First-principles data

F17 K3 Pb5 Th1 (space group Pm, #6), element: F by r2SCAN, harmonic -> r2SCAN ratio of the top to the bottom of the first phonon gap (1 if gapless) 1.13, zero-point vibrational energy (ZPVE) from the r2SCAN meta-GGA 33.4 meV/atom, r2SCAN vibrational entropy at 298 K 887 J/(mol K), r2SCAN mean phonon frequency ⟨ω⟩ of the F sublattice 221 cm⁻¹, average force constant of the F atoms from the r2SCAN meta-GGA 63 N/m, RMS displacement of F along one axis at 0 K (r2SCAN) 0.0707 angstrom
Hf1 N4 Ti3 (space group Pmmm, #47) by PBEsol+DMFT -> electronic heat capacity coefficient 8.456 mJ/(mol K²)
Ge6 Nd2 Zn3 (space group Cmcm, #63) by DFT-r2SCAN -> distance to the convex hull 6 meV/atom, Fermi-level density of states 0.19 per eV per atom, bare Sommerfeld coefficient 5.0 mJ/(mol K²), calculated density 7.06 g/cm³
Cr1 Hf1 Si2 (space group Pbam, #55) by DFT-r2SCAN -> distance to the convex hull 20 meV/atom, cohesive energy 5.33 eV atom⁻¹, Fermi-level density of states 0.41 per eV per atom, bare Sommerfeld coefficient 3.92 mJ/(mol K²), calculated density 8.21 g/cm³, SOC-corrected formation energy -0.537 eV atom⁻¹
Cd2 Mg1 S2 Se1 (space group I-4m2, #119) by DFT-PBEsol -> frequency of the lowest Γ-point optical mode (negative values denote imaginary frequencies) 47.77 cm⁻¹, mean coefficient of linear thermal expansion at T = 300 K 4.126 ppm/K, Grüneisen parameter at 300 K 0.460, Cp at 300 K 138.72 J/(mol K), entropy at 298.15 K 210.48 J/(mol K)
Ir1 O4 Ru1 (space group P21/c, #14) by PBEsol+DMFT -> electronic heat capacity coefficient 14.094 mJ/(mol K²)
LiNbO3-type magnesium metastannate (MgSnO3) by a learned potential, harmonic, at constant volume, without any electrons' part, on a structure that the potential relaxed and DFT didn't -> lattice specific heat Cv at 298 K (harmonic phonons, ML potential) 91.0 J/(mol K)
Li8PtO6 (space group R-3) by DFT-r2SCAN -> Cv(50 K) 16 J/(mol K), Cv(100 K) 69 J/(mol K), Cv(200 K) 190 J/(mol K), Cv(298 K) 264 J/(mol K), Cv(600 K) 340 J/(mol K), Cv(1000 K) 362 J/(mol K)
Cr1 Ir1 Mn1 Ti1 (space group F-43m, #216) by DFT-r2SCAN -> distance to the convex hull 0.0 meV/atom, cohesive energy 5.15 eV atom⁻¹, Fermi-level density of states 0.03 per eV per atom, bare Sommerfeld coefficient 0.28 mJ/(mol K²), calculated density 10.08 g/cm³, SOC-corrected formation energy -0.512 eV atom⁻¹
Ag4 Ca1 Ga2 Mg1 (space group R-3m, #166) by DFT-r2SCAN -> distance to the convex hull 124 meV/atom, cohesive energy 2.79 eV atom⁻¹, Fermi-level density of states 0.32 per eV per atom, bare Sommerfeld coefficient 6.08 mJ/(mol K²), calculated density 6.98 g/cm³
amorphous CoTaP (atomic ratio Co:Ta:P = 65:16:19) by DFT-r2SCAN (remark: a learned potential made the glass) -> vibrational contribution to the entropy at 300 K 3.48 k_B per atom, vibrational zero-point energy 39.7 meV/atom
TaNbMn4 (space group F-43m) by DFT-r2SCAN -> distance to the convex hull 52 meV/atom, cohesive energy 4.57 eV atom⁻¹, Fermi-level density of states 0.90 per eV per atom, bare Sommerfeld coefficient 12.72 mJ/(mol K²), calculated density 9.75 g/cm³, SOC-corrected formation energy -0.025 eV atom⁻¹
Ga1 Mg1 Sn1 Y1 (space group Pmmm, #47) by DFT-r2SCAN -> distance to the convex hull 94 meV/atom, cohesive energy 3.49 eV atom⁻¹, Fermi-level density of states 0.38 per eV per atom, bare Sommerfeld coefficient 3.60 mJ/(mol K²), calculated density 5.59 g/cm³, SOC-corrected formation energy -0.511 eV atom⁻¹
Cl2 La1 O2 U1 (space group P4mm, #99) by r2SCAN+U -> phonon contribution to the entropy (T = 50 K) 18.6 J/(mol K), phonon contribution to the entropy (T = 100 K) 59.4 J/(mol K), phonon contribution to the entropy (T = 200 K) 130.2 J/(mol K), phonon contribution to the entropy (T = 298 K) 181.2 J/(mol K), phonon contribution to the entropy (T = 600 K) 279.6 J/(mol K), phonon contribution to the entropy (T = 1000 K) 354.6 J/(mol K)
Nb2Pt (space group I4/mcm), at 12 GPa by PBEsol+DMFT -> electronic heat capacity coefficient 7.752 mJ/(mol K²)
zinc-blende GaN (space group F-43m) by DFT-r2SCAN -> mean coefficient of linear thermal expansion at T = 300 K 3.602 ppm/K, Grüneisen parameter at 300 K 0.834, Cp at 300 K 35.10 J/(mol K), entropy at 298.15 K 31.88 J/(mol K); vs measured: GaN (P63mc): heat capacity = 35.4 J/(mol K) (single crystal, 298 K, DSC), standard entropy = 36.5 J/(mol K) (powder, 298 K, heat-capacity calorimetry); GaN (hexagonal, P63mc): linear thermal expansion coefficient = 5.59 10⁻⁶/K (used for in-plane mismatch)
Ga2 La1 Ru1 (space group Pnma, #62) by DFT-r2SCAN -> distance to the convex hull 0.0 meV/atom, cohesive energy 4.62 eV atom⁻¹, Fermi-level density of states 0.21 per eV per atom, bare Sommerfeld coefficient 2.00 mJ/(mol K²), calculated density 7.92 g/cm³
Mg1 Se6 Ti3 (space group P21/m, #11) by r2SCAN+rVV10 -> distance to the convex hull 82 meV/atom, cohesive energy 4.58 eV atom⁻¹, Fermi-level density of states 0.23 per eV per atom, bare Sommerfeld coefficient 5.5 mJ/(mol K²), calculated density 5.01 g/cm³
Ag4 Mg1 (space group I4/m, #87) by DFT-r2SCAN -> distance to the convex hull 2 meV/atom, cohesive energy 2.74 eV atom⁻¹, Fermi-level density of states 0.27 per eV per atom, bare Sommerfeld coefficient 3.20 mJ/(mol K²), calculated density 8.69 g/cm³
Al2 Hf1 Nb2 (space group P4/mbm, #127) by DFT-r2SCAN -> distance to the convex hull 50 meV/atom, cohesive energy 5.66 eV atom⁻¹, Fermi-level density of states 0.56 per eV per atom, bare Sommerfeld coefficient 6.60 mJ/(mol K²), calculated density 7.79 g/cm³, SOC-corrected formation energy -0.381 eV atom⁻¹
Cu2 In1 (space group Fd-3m, #227) by DFT-r2SCAN -> distance to the convex hull 3 meV/atom, cohesive energy 3.43 eV atom⁻¹, Fermi-level density of states 0.22 per eV per atom, bare Sommerfeld coefficient 1.56 mJ/(mol K²), calculated density 9.17 g/cm³
calcium zirconate (CaZrO3) (space group R3c, #161) by PET-OMAD-S (machine-learned potential) -> frequency of the lowest Γ-point optical mode (negative values denote imaginary frequencies) 173.4 cm⁻¹, mean coefficient of linear thermal expansion at T = 300 K 7.791 ppm/K, Grüneisen parameter at 300 K 1.315, Cp at 300 K 101.40 J/(mol K), entropy at 298.15 K 99.15 J/(mol K); vs measured: CaZrO3 (Pnma): heat capacity = 23.88 cal/(mol K) (298 K); CaZrO3 (monoclinic): linear thermal expansion coefficient = 10.46 10⁻⁶/K (298 to 1273 K); CaZrO3 (perovskite, Pnma): standard entropy = 100.08 J/(mol K) (298.15 K)
Au3 Rb1 S2 (space group P-3m1, #164) by r2SCAN+rVV10 -> Cv(50 K) 82.2 J/(mol K), Cv(100 K) 107.4 J/(mol K), Cv(200 K) 132.6 J/(mol K), Cv(298 K) 141.0 J/(mol K), Cv(600 K) 147.6 J/(mol K), Cv(1000 K) 148.8 J/(mol K)
In3 Mg1 Sc2 (space group Cmmm, #65) by DFT-r2SCAN -> distance to the convex hull 39 meV/atom, cohesive energy 3.27 eV atom⁻¹, Fermi-level density of states 0.61 per eV per atom, bare Sommerfeld coefficient 8.70 mJ/(mol K²), calculated density 5.71 g/cm³